According to r2SCAN, Ca4 P4 Si1 in P4_2/nmc has an electron density of states mass of 0.80 m_e, an effective density of conduction states at 300 K of 1.8e+19 per cm³, a distance to the next conduction band of 0.51 eV, a hole mass of 1.3 m_e, a hole density of states mass of 3.3 m_e and an effective density of valence states at 300 K of 1.5e+20 per cm³.
According to r²SCAN+rVV10 shifted to the HSE06 gap, Cl6 Fr2 Se1 in Fm-3m has a refractive index at long wavelengths of 2.05, an electronic permittivity of 4.22, a refractive index at 589 nm of 2.17, a Abbe number of 11, an onset of direct absorption at 1 per μm of 3.55 eV and a calculated onset above band gap of 0.19 eV.
At the r2SCAN level, Ag2 Ca1 Ge1 S4 in I222 shows a hydrostatic bulk modulus of 38.2 GPa.
Measurements on unstrained MgAl2O4 (Fd-3m) find a volume of 9.45 Å³/atom (diffraction). According to OFR2, MgAl2O4 in Cmcm (+0.75% uniaxial strain along [100]) has a volume of 8.6 Å³ per atom.
According to r²SCAN+rVV10 shifted to the HSE06 gap, cesium rubidium indium phosphide (Cs2RbInP2) in Ibam has a refractive index at long wavelengths of 2.52, an electronic permittivity of 6.34, a refractive index at 589 nm of 3.00, a birefringence at long wavelengths of 0.113, a birefringence at 589 nm of 0.238 and an onset of direct absorption at 1 per μm of 1.82 eV.
At the r2SCAN level, strontium calcium indium nitride (Sr2Ca2In2N) in I4_1/amd shows a states at the Fermi level per eV per atom of its element (Sr 4d) of 0.24, a states at the Fermi level per eV per atom of its element (Ca 3d) of 0.26, a states at the Fermi level per eV per atom of its element (In 5s) of 0.015, a states at the Fermi level per eV per atom of its element (In 5p) of 0.52 and a states at the Fermi level per eV per atom of its element (N 2p) of 0.031.
At the r²SCAN+rVV10 level, intermetallic K3Na2SnBi3 in Ibca shows a mean Bader charge (K) of 0.75 e, a mean Bader charge (Na) of 0.78 e, a mean Bader charge (Sn) of 0.03 e and a mean Bader charge (Bi) of -1.28 e.
According to r2SCAN, intermetallic Ca2RhCuSn4 in Amm2 has a states at Fermi level with spin-orbit coupling of 0.34 per eV per atom.
At the r²SCAN+rVV10 level, hafnium chloride (HfCl2) in P2_1/m shows a volume of 21.7 Å³ per atom.
At the r²SCAN+U level, Fe2 O5 Si1 Sr1 in P-1 shows a net moment of 0.00 μB per atom.
At the EV93 level, H1 Na1 Te1 in C2 shows a mean electronic relative permittivity of 3.052 and a long-wavelength refractive index (mean over directions) of 1.747.
At the r2SCAN level, the (010) surface of CuS2 in Pnnm (ending in S over Cu) shows a tensile surface stress averaged over directions of 2.1 N/m.
According to r²SCAN and r²SCAN+rVV10, zinc indium telluride (ZnIn2Te4) in I-42m has a refractive indices for light polarised (across c) of 2.956 and a refractive indices for light polarised (along c) of 2.966.
According to r2SCAN, PuAl2 in Fd-3m has an elastic constant (C11) of 162 GPa, an elastic constant (C12) of 35.3 GPa and an elastic constant (C44) of 48.5 GPa.
According to r²SCAN+rVV10, lanthanum indium telluride (La2InTe) in Cmcm has a nearest neighbours (In–In) of 3.02 Å and a nearest neighbours (La–Te) of 3.19 Å.
According to r2SCAN, magnesium indium titanium oxide (MgIn2TiO6) in R3 has a volume of 11.4 Å³ per atom.
At the r2SCAN level, the (101) surface of K2H7P3O9 in P-1 (ending in HO (out of HO3) over half a plane of H, PO, H, 2 O, half a plane of H, 2 O (out of HO3) and K) shows a filled surface states above valence top of 0.46 eV, an empty surface states below conduction bottom of 0.39 eV and a tensile surface stress averaged over directions of 0.0 N/m.
At the PBEsol level, Cl1 La1 Nb2 Ni1 O7 in P4/mmm (remark: doubtful) shows a volume of 14.3 Å³ per atom.
According to r²SCAN with HSE06 band edges, Cu vacancy in Cu2InAlSe4 in I-4 (site 2c at 0 0.5 0.25) has a transition level above valence band (0/-1) of 0.08 eV and a transition level below conduction band (0/-1) of 1.39 eV.
According to r2SCAN, lanthanum aluminum germanide (La12AlGe5) in Immm has a volume of 30.9 Å³ per atom.
At the r²SCAN+rVV10 level, an YGa2(10-11)/trigonal Si3N4(10-10) stack shows a shortest distance across of 1.87 Å and an interface dipole of -0.26 eV.
At the r2SCAN level, Ti2Ta2AlC3 in P63/mmc shows a density of 8.84 g/cm³, an energy above competing phases of 3 meV/atom, a cohesive energy of 7.29 eV/atom and a states at Fermi level of 0.27 per eV per atom.
According to r²SCAN+rVV10, a Mo3B2(100)/Ta2GaC(0001) stack has a work of separation of 5.38 J/m², a shortest distance across of 2.14 Å and a contact potential of -0.445 eV.
At the HSE06 level, delafossite AgAlO2 in R-3m shows a least vertical distance from the electrons' band to the next, near its edge, in HSE06, up to 5 eV of 4.84 eV.